Calculated properties

| crystal | symmetry | functional | result | observed |
|---|---|---|---|---|
| vanadium aluminum carbide | R3m | DFT-r2SCAN | superconducting gap 0.075 meV; London penetration depth 56 nm; coherence length 680 nm; Sommerfeld coefficient with phonon enhancement 9.0 mJ/(K² mol of formula units); states of both spins at Fermi level 0.68 per eV per atom; plasma energy 4.2 eV | V2AlC (MAX phase, P63/mmc): Sommerfeld coefficient = 9.08 mJ/(mol K²) (low-temperature heat capacity) |
| Rh2Ga9 | Pc | DFT-PBEsol | superconducting gap 0.16 meV; gap spread 42 %; London penetration depth 78 nm; coherence length 430 nm; Sommerfeld coefficient with phonon enhancement 9.5 mJ/(K² mol of formula units); states of both spins at Fermi level 0.24 per eV per atom | Sommerfeld coefficient = 7.6 mJ/(mol K²) (Rh2Ga9 type) |
| alpha-hafnium | - | PBEsol with spin–orbit coupling | superconducting gap 0.043 meV; London penetration depth 58 nm; coherence length 1500 nm; Sommerfeld coefficient with phonon enhancement 2.5 mJ/(K² mol of formula units); states of both spins at Fermi level 0.74 per eV per atom; plasma energy 4.1 eV | Sommerfeld coefficient = 2.2 mJ/(mol K²) (hcp) |
| LaNi | Cmcm | DFT-r2SCAN | superconducting gap 0.41 meV; gap spread 38 %; London penetration depth 58 nm; coherence length 140 nm; Sommerfeld coefficient with phonon enhancement 6.5 mJ/(K² mol of formula units); states of both spins at Fermi level 0.79 per eV per atom | Sommerfeld coefficient = 5 mJ/(mol K²) |
| BaPtSi₃ | I4mm | DFT-r2SCAN | superconducting gap 0.30 meV; gap spread 48 %; London penetration depth 52 nm; coherence length 320 nm; Sommerfeld coefficient with phonon enhancement 6.0 mJ/(K² mol of formula units); states of both spins at Fermi level 0.33 per eV per atom | Sommerfeld coefficient = 5.7 mJ/(mol K²) (BaNiSn3 type, heat capacity) |
| osmium diboride | P6₃/mmc | DFT-r2SCAN | superconducting gap 0.73 meV; gap spread 86 %; London penetration depth 67 nm; coherence length 70 nm; Sommerfeld coefficient with phonon enhancement 3.6 mJ/(K² mol of formula units); states of both spins at Fermi level 0.31 per eV per atom | OsB2 (Pmmn): Sommerfeld coefficient = 1.95 mJ/(mol K²) (below 10 K, by heat capacity, on a single crystal) |
| L21 Ni₂TaAl | - | DFT-r2SCAN | superconducting gap 0.66 meV; gap spread 36 %; London penetration depth 64 nm; coherence length 71 nm; Sommerfeld coefficient with phonon enhancement 8.7 mJ/(K² mol of formula units); states of both spins at Fermi level 0.50 per eV per atom | Sommerfeld coefficient = 10.008 mJ/(mol K²) (Heusler) |
| tungsten diphosphide | C2/m | DFT-r2SCAN | superconducting gap 0.037 meV; London penetration depth 79 nm; coherence length 1800 nm; Sommerfeld coefficient with phonon enhancement 2.3 mJ/(K² mol of formula units); states of both spins at Fermi level 0.24 per eV per atom; plasma energy 2.9 eV | WP2 (Cmc21): Sommerfeld coefficient = 1.5 mJ/(mol K²) (at low temperatures, by heat capacity, on single crystals) |
| C40 TiSi2 | P6222 | DFT-r2SCAN | superconducting gap 0.019 meV; London penetration depth 45 nm; coherence length 4900 nm; Sommerfeld coefficient with phonon enhancement 3.7 mJ/(K² mol of formula units); states of both spins at Fermi level 0.39 per eV per atom; plasma energy 5.0 eV | TiSi2 (Fddd): plasma energy = 4.2 eV (Drude fit to optical constants); TiSi2 (face-centred orthorhombic, Fddd): Sommerfeld coefficient = 3.36 mJ/(mol K²) (single crystal, low-temperature heat capacity) |